Computed values

r2SCAN+rVV10 run on thallium iridium chloride (TlIrCl6) (R-3m) finished: electric field gradient Vzz at Tl = -15.7 ×10²¹ V/m², EFG asymmetry parameter η at the Tl site = 0.00, electric field gradient Vzz at Cl = -19.2 ×10²¹ V/m², EFG asymmetry parameter η at the Cl site = 0.59, Cl quadrupolar coupling constant CQ (absolute value) = 37.9 MHz, highest Cl NQR frequency = 20.0 MHz
r²SCAN run on Fe-Ni-Pd compound Fe8NiPd3 (P4/mmm), (113) face finished: γ_surf = 2.02 J m⁻²
optB88-vdW run on Hf-Zn compound HfZn3 (Pm-3m) finished: minimum optical phonon frequency ω_min at the Γ point (imaginary modes negative) = 109.4 cm⁻¹
r2SCAN with HSE06 band edges run on silver mercury aluminum sulfide (AgHg2AlS4) (I-42m), Ni incorporated on the Al sublattice, at the defect's most favorable μ limit (remark: further charges may be stable) finished: defect formation energy at the valence band maximum (q = +3) = 0.59 eV, defect formation energy at the valence band maximum (q = +2) = 0.99 eV, defect formation energy at the valence band maximum (q = +1) = 0.80 eV, defect formation energy at the valence band maximum (q = 0) = 0.75 eV, defect formation energy at the valence band maximum (q = -1) = 1.76 eV, defect formation energy at the valence band maximum (q = -2) = 3.92 eV
r²SCAN run on WRe2Fe8Be4Si (P4/mmm) finished: elastic shear modulus = 84 GPa, E = 215 GPa
r²SCAN run on erbium nickel boride (ErNi2B2) (C2/c) finished: mean atomic volume = 11.8 A^3/atom
r2SCAN+rVV10 with HSE06 band edges run on Li2PdO2(011) [Immm]/4H SiC(10-10) interface finished: valence band lineup (Li2PdO2 measured from SiC) = -1.09 eV, conduction band lineup (Li2PdO2 measured from SiC) = -0.99 eV
r²SCAN run on sodium manganese arsenide (NaMnAs) (P4/nmm) finished: mean phonon frequency ⟨ω⟩ for Na atoms = 148 cm⁻¹, mean phonon frequency ⟨ω⟩ for Mn atoms = 173 cm⁻¹, mean phonon frequency ⟨ω⟩ for As atoms = 148 cm⁻¹
r2SCAN with HSE06 band edges run on CaMg3SiN4 (I41/a), Li incorporated on the Ca sublattice, at the defect's most favorable μ limit (remark: further charges may be stable) finished: defect formation energy at the valence band maximum (q = 0) = 1.98 eV, defect formation energy at the valence band maximum (q = -1) = 2.68 eV
r2SCAN+rVV10 run on C16H13NO4S (P-1) finished: S quadrupolar coupling constant CQ (absolute value) = 8.45 MHz, highest S NQR frequency = 4.33 MHz
r²SCAN run on strontium aluminum phosphide (SrAl2P2) (P63/mmc), T = 600 K finished: 3rd-order/2nd-order force ratio in percent for thermal displacements with classical statistics = 24, 100 × τ_4ph⁻¹/τ_total⁻¹ for heat-carrying modes = 9, percentage of lattice thermal conductivity from wave-like tunnelling = 3
HSE06 run on AgGe2AsS6 (C2/c) finished: calculated minimum vertical gap between the valence and conduction bands = 2.21 eV, calculated band gap including spin-orbit coupling = 1.97 eV
r²SCAN run on Cs2Li2GeO4 (P-1) finished: mean atomic volume = 16.7 A^3/atom; vs observed: volume = 16.72 Å³/atom (diffraction)
r2SCAN+U run on Ca2LaMn3O9 (Pnma) finished: mean atomic volume = 10.9 A^3/atom
r²SCAN run on Au-In compound Au5In (C2/m) finished: PDOS(EF) of gold 5d orbitals per eV per atom of Au = 0.088, PDOS(EF) of indium 5s orbitals per eV per atom of In = 0.14, PDOS(EF) of indium 5p orbitals per eV per atom of In = 0.40
r2SCAN with HSE06 band edges run on orthorhombic LaScO3 (Pnma), N on O's site, site 8d at 0.2 0.55 0.7 finished: ZPL (e⁻ capture at q = 0) = 3.73 eV
r²SCAN run on Y3CuGeS7 (P63) (remark: signs depend on the cell's orientation) finished: EO coefficient r33 = 1.06 pm/V, EO coefficient r13 = -0.81 pm/V, EO coefficient r51 = -0.04 pm/V, EO coefficient r41 = -0.04 pm/V
HSE06 run on rubidium potassium gold iodide (RbKAuI) (R3m) finished: calculated energy band gap = 3.30 eV
r2SCAN+U run on Na2CaCoF6 (P21/c) finished: occupation n_3d per Co atom = 7.1, occupied Co 3d band center relative to the valence band maximum = -2.07 eV, occupation n_2p per F atom = 5.8, occupied F 2p band center relative to the valence band maximum = -3.61 eV
r²SCAN run on La-Ir-Pt-In compound La2IrPtIn4 (Amm2) finished: C_abs/V of a small sphere in water (400–700 nm) = 14 μm²/μm³, C_abs/V of a small sphere in water (700–1350 nm) = 5.5 μm²/μm³
r2SCAN+U shifted to the HSE06 gap run on NaNi2Mo2O10H3 (C2/m) finished: real part of the refractive index for E ∥ b at 589 nm = 1.98, refractive index at 589 nm at 17° to the c axis = 1.98, refractive index n at 42° from [100] (λ = 589 nm) = 2.08
r2SCAN with HSE06 band edges run on ScVO4 (Cmcm), interstitial O finished: ε(+2/+1) − Ev = 0.19 eV, Ec − ε(+2/+1) = 4.44 eV, ε(+1/0) − Ev = 1.81 eV, Ec − ε(+1/0) = 2.82 eV, ε(0/-2) − Ev = 2.92 eV, Ec − ε(0/-2) = 1.70 eV
r2SCAN+rVV10 run on cesium silver zinc chloride (CsAgZnCl4) (P21/m) finished: mh* along b = 0.98 m₀
GGA-PBEsol run on GeMo2C2Sn (I-4m2) finished: density ρ = 6.807 g/cm³, average nearest-neighbor distance ⟨dNN⟩ = 2.105 Å, unit cell dimension a = 3.454 Å, unit-cell edge length c = 16.66 Å, average Mo-site bond length (2 nearest neighbors) = 1.977 Å